Within DFT (r2SCAN), TaWN2 (space group P-3m1) is found to have a volume of 10.4 Å³/atom.
Within DFT (r2SCAN), Re₄OsC (space group P6̄m2) is found to have a density of 20.15 g/cm³, an energy above competing phases of 34 meV/atom, a cohesive energy of 7.70 eV/atom and a states at Fermi level of 0.52 per eV per atom.
GaSeS (space group P1) was studied in r2SCAN+rVV10 and r2SCAN, where its strongest infrared line equals 319 cm-1, its strongest infrared line's intensity equals 244 km/mol, its total infrared intensity equals 827 km/mol and its highest polar longitudinal frequency equals 421 cm-1.
Sr₃Al₂Si₂ (space group Immm) was studied in HSE06 with spin–orbit coupling, where its undoped Seebeck coefficient (c, 300 K) equals -12 μV/K, its undoped Seebeck coefficient (c, 600 K) equals -27 μV/K and its undoped Seebeck coefficient (c, 900 K) equals -43 μV/K.
Li₂PbCdO₄ (space group I4̄2m) was studied in DFT (r2SCAN), where its electron mass (in the ab plane) equals 0.26 m_e and its electron mass (along c) equals 0.27 m_e.
Within DFT (LDA), RuAl2 (space group Fddd) is found to have a volume of 13.4 Å³/atom.
SrYCuS₃ (space group P2₁/m) (at 300 K) was studied in DFT (r2SCAN), where its cubic forces at classical thermal displacements percent of harmonic equals 20, its four phonon percent of heat carrying phonons scattering equals 10 and its tunnelling percent of conductivity equals 8.
Within r2SCAN+rVV10 with HSE06 band edges, In replacing Cd (In_Cd) in Mg₂CdTe₃ (space group Cc) is found to have a unpaired electrons (charge +1) of 0.00, a unpaired electrons (charge 0) of 1 and a unpaired electrons (charge -1) of 0.00.
FeTa₄Te₄ (space group Pbam) was studied in r2SCAN+rVV10, where its states at the Fermi level equals 0.25 per eV per atom.
Within DFT (r2SCAN), amorphous Ta50Ir50 (remark: a learned potential made the glass; some cells are partly ordered; this method failed its lab check) is found to have a total thermal conductivity (100 K) of 1.64 W/(m K), a total thermal conductivity (150 K) of 2.28 W/(m K), a total thermal conductivity (200 K) of 2.90 W/(m K), a total thermal conductivity (250 K) of 3.51 W/(m K), a total thermal conductivity (400 K) of 5.35 W/(m K) and a total thermal conductivity (500 K) of 6.61 W/(m K).
Within r2SCAN+rVV10, Cd₄Te₃Se(122) (space group Pmm2) is found to have a surface energy of 0.39 J/m2.
MgHfPdPt (space group F-43m) was studied in DFT (r2SCAN), where its reflectance (450 nm) equals 33 %, its reflectance (550 nm) equals 40 %, its reflectance (633 nm) equals 63 % and its reflectance (650 nm) equals 65 %.
Within DFT (r2SCAN), SrCaPt₃Zn (space group R3m) (at 10 GPa) is found to have a lattice constant a of 5.495 Å, a lattice constant c of 12.22 Å, a density of 12.13 g/cm³, a mean distance to the nearest neighbour of 2.721 Å, a shortest distance from Pt to its first shell of neighbours of 2.580 Å and a longest distance from Pt to its first shell of neighbours of 3.151 Å.
SrFe₄Sn₆ (space group Fmm2) was studied in DFT (r2SCAN), where its resistivity times mean free path along worst axis equals 28.6 ×10⁻¹⁶ Ω m² and its spin polarisation of current equals 66 %.
Within HSE12s, MgCu₂SiS₂Se₂ (space group C2) is found to have a volume of 20.5 Å³/atom.
niobium disilicide (space group Cmcm) was studied in DFT (r2SCAN), where its net magnetic moment equals 0.00 μB/atom.
PdGaCrO₆ (space group P4₂nm) (at 600 K) was studied in DFT (r2SCAN), where its frequency below which heat is carried in 100 nm grains (50%) equals 112 cm-1 and its frequency below which heat is carried in 100 nm grains (90%) equals 253 cm-1.
rhombohedral La2NiMnO6 (space group R-3) was studied in r2SCAN+U, where its magnetisation equals 0.50 T. Experimentally, La2NiMnO6 (P21/c) has a saturation moment per atom of 0.42 μB (polycrystal, magnetization at 5 K).
Within DFT (r2SCAN), La₂Rh₃PtGa₄ (space group P4̄m2) is found to have a field gradient Vzz (La) of 1.59 ×10²¹ V/m², a field gradient's asymmetry (La) of 0.88, a quadrupole coupling size (La) of 7.94 MHz and a highest NQR line (La) of 1.56 MHz.
Al₂NP (space group Pmn2₁) was studied in PET-OMAD-S (machine-learned potential), where its elastic Debye temperature equals 601.4 K.
MgZn₅O₆ (space group P3̄m1) (at 3 GPa) was studied in DFT-PBEsol, where its volume equals 9.5 Å³/atom.
CaNi₂AgZn₂ (space group P3̄m1) (on the lattice of CaAu2AgZn2) was studied in DFT (r2SCAN), where its lowest optical phonon at the zone centre (negative if imaginary) equals 55.27 cm⁻¹.
LaSbS₃ (space group Pnma) was studied in hybrid DFT (HSE06), where its computed least direct gap equals 1.92 eV and its computed band gap with spin-orbit coupling equals 1.76 eV.
hcp lanthanum (space group P6₃/mmc) was studied in DFT-PBEsol (remark: doubtful), where its density of states within about 0.2 eV of the Fermi level equals 1.845 states/eV per atom.
Within r2SCAN+U, green phase BaTm₂CuO₅ is found to have a nearest neighbours (Cu–O) of 1.97 Å, a nearest neighbours (Tm–O) of 2.22 Å and a nearest neighbours (Ba–O) of 2.61 Å.
Within DFT (r2SCAN), V₆AlSn (space group Pm3̄) is found to have an elongation of the equilibrium shape of 1, a flatness of the equilibrium shape of 1, a mean surface energy of the equilibrium shape of 2.07 J/m², a formation energy of a 5 nm particle of 0.088 eV per atom and a sphericity of the equilibrium shape of 0.97.
(H₃O)(HF)₃F (space group P1̄) was studied in r2SCAN+rVV10, where its vibrational free energy (50 K) equals 185 meV/atom, its vibrational free energy (100 K) equals 183 meV/atom, its vibrational free energy (200 K) equals 174 meV/atom, its vibrational free energy (298 K) equals 160 meV/atom, its vibrational free energy (600 K) equals 94 meV/atom and its vibrational free energy (1000 K) equals -34 meV/atom.
Rb3Sr2RhO6 (space group C2/m) was studied in DFT (r2SCAN), where its formation energy equals -1.78 eV/atom.
Within DFT (r2SCAN), NdGa2Sb (space group P4/mmm) is found to have a volume of 23.0 Å³/atom.
C₁₀H₁₀Na₂O₈S₂ (space group P2₁/c) was studied in r2SCAN+rVV10, where its mean Bader basin volume (Na) equals 8.7 Å³, its mean Bader basin volume (H) equals 4.4 Å³, its mean Bader basin volume (C) equals 10.8 Å³, its mean Bader basin volume (O) equals 17.9 Å³ and its mean Bader basin volume (S) equals 5.2 Å³.
CsAuBr₂ (space group R3̄m) was studied in r2SCAN+rVV10, where its mean electron effective mass equals 0.70 m_e.
Within r2SCAN+rVV10 shifted to the HSE06 gap, LiTl₂CuS₂ (space group Ibam) is found to have a refractive index at 589 nm (along a) of 3.95, a refractive index at 589 nm (along b) of 3.71 and a refractive index at 589 nm (along c) of 4.19.